First-principles data

tetragonal BeZnS<sub>2</sub> (P-4m2), -0.5% uniaxial strain along [100] by PBEsol → m<sub>h</sub>* (harmonic average over directions) 0.431 m_0, shear modulus (VRH average) 46.68 GPa, Hill Young's modulus E<sub>H</sub> 119.2 GPa, ΔE vs. the undeformed cell 0.223 meV atom⁻¹, stress along the uniaxial loading direction (positive for tension) -0.625 GPa
orthorhombic SbSeI (Pmn2<sub>1</sub>) by HSE06 → calculated lowest direct bandgap 1.17 eV
wurtzite SiC, at 2 GPa by PBEsol → change in cell volume -0.877 %
orthorhombic LaI<sub>3</sub> (Cmcm) by r2SCAN → theoretical density 5.20 g/cm³, energy above the convex hull of competing phases -176 meV atom⁻¹, cohesive energy of the solid 3.70 eV/atom [experiment: density = 5.63 g/cm³, cohesive energy = 3.67 eV per atom (heats of formation)]
Sr2CuGaO3S (P4/nmm) by r2SCAN → magnetic moment per atom 0.0 μ_B/atom
Lu6VSb2 (P-62m), transition: Curie by PBE force theorem → Weiss constant θ from force-theorem J<sub>ij</sub> 95 K, magnon bandwidth from the magnetic force theorem 86 meV
LuSe3 (Cmcm) by r2SCAN+rVV10 → mean atomic volume 25 Å³ per atom
monoclinic C<sub>2</sub>HN<sub>3</sub> (Cc) by r2SCAN (remark: without LO-TO splitting) → ω<sub>max</sub>(Γ) 3378 cm-1
ThPt (Cmcm) by r2SCAN → magnetic moment per atom 0.0 μ_B/atom
rhombohedral BaTiO3 (R3m), +1.5% uniaxial strain along [0001] by LDA → mean atomic volume 13 Å³ per atom [experiment: unstrained BaTiO3 (R3m): volume = 12.83 Å³/atom (diffraction)]
tetragonal KLaTiO<sub>4</sub> (P4/nmm), (100) face, 9.5 Å film by HSE06 → conduction band minimum below the vacuum level 1.1 eV
orthorhombic ZrOF<sub>2</sub>·2H<sub>2</sub>O (Pnnm) by r2SCAN+rVV10 → magnetic moment per atom 0.0 μ_B/atom
cubic Na<sub>3</sub>ScF<sub>6</sub> (Fm-3m) by r2SCAN → mean atomic volume 14 Å³ per atom [experiment: Na3ScF6 (P21/c): volume = 13.20 Å³/atom (diffraction)]
rhombohedral Ca<sub>2</sub>TeI<sub>2</sub> (R-3m) by rev-vdW-DF2 → calculated isolated monolayer bandgap 2.53 eV
tetragonal SnGeSi<sub>4</sub> (I-4m2), +4.5% biaxial strain in the (001) plane by HSE06 → calculated electronic band gap 0.3 eV
tetragonal CoNiBeSi (P4<sub>2</sub>/mmc) by r2SCAN → ΔH<sub>f</sub> -0.5 eV/atom
tetragonal Sm<sub>2</sub>Pt<sub>2</sub>Hg (P4/mbm) by r2SCAN → mean atomic volume 23 Å³ per atom
B3 ZnO, +2.4% biaxial strain in the (001) plane by PBE → lowest zone-center optical phonon frequency (negative if imaginary) 337.9 cm-1
rhombohedral ScSn<sub>3</sub>F<sub>9</sub> (R-3) by r2SCAN, of the electrons alone, at long wavelengths → birefringence 0.054, RI 1.719
BaRu2P2 (I4/mmm) by r2SCAN+rVV10 → theoretical density 6.79 g/cm³, cohesive energy of the solid 5.62 eV/atom, density of states at the Fermi energy 0.32 per eV per atom
sphalerite-type CdTe by PBEsol (remark: without LO-TO splitting) → ω<sub>max</sub>(Γ) 142 cm-1 [experiment: highest zone-centre phonon = 141 cm⁻¹ (Raman scattering)]
tetragonal La<sub>4</sub>O<sub>4</sub>BrCl<sub>3</sub> (P4mm) by r2SCAN → frequency of the highest optical mode at q = 0 neglecting LO–TO splitting 534 cm-1, frequency of the most intense Raman mode in the 120–400 cm⁻¹ range 316 cm-1, absolute Raman efficiency of the dominant line in the 120–400 cm⁻¹ window 82.2 10⁻⁹ per cm and steradian, differential Raman cross-section per unit volume summed over all non-LO lines between 120 and 400 cm⁻¹ 253.9 10⁻⁹ per cm and steradian, fraction of the full spectrum's integrated Raman intensity due to the strongest line from 120 to 400 cm⁻¹ 19 %
tetragonal Tl<sub>2</sub>BaSnTe<sub>4</sub> (I-42m) by r2SCAN+rVV10 (remark: without LO-TO splitting) → ω<sub>max</sub>(Γ) 170 cm-1
rhombohedral AlBAs<sub>2</sub> (R3m), +1.6% biaxial strain in the (0001) plane by PBEsol → C33 214.2 GPa, C44 51.78 GPa, ΔE vs. the undeformed cell 5.290 meV atom⁻¹, ⟨σ<sub>∥</sub>⟩ (tension positive) 2.872 GPa, Poisson's ratio (Voigt–Reuss–Hill average) 0.217, v<sub>L</sub> (polycrystal) 6.148 km/s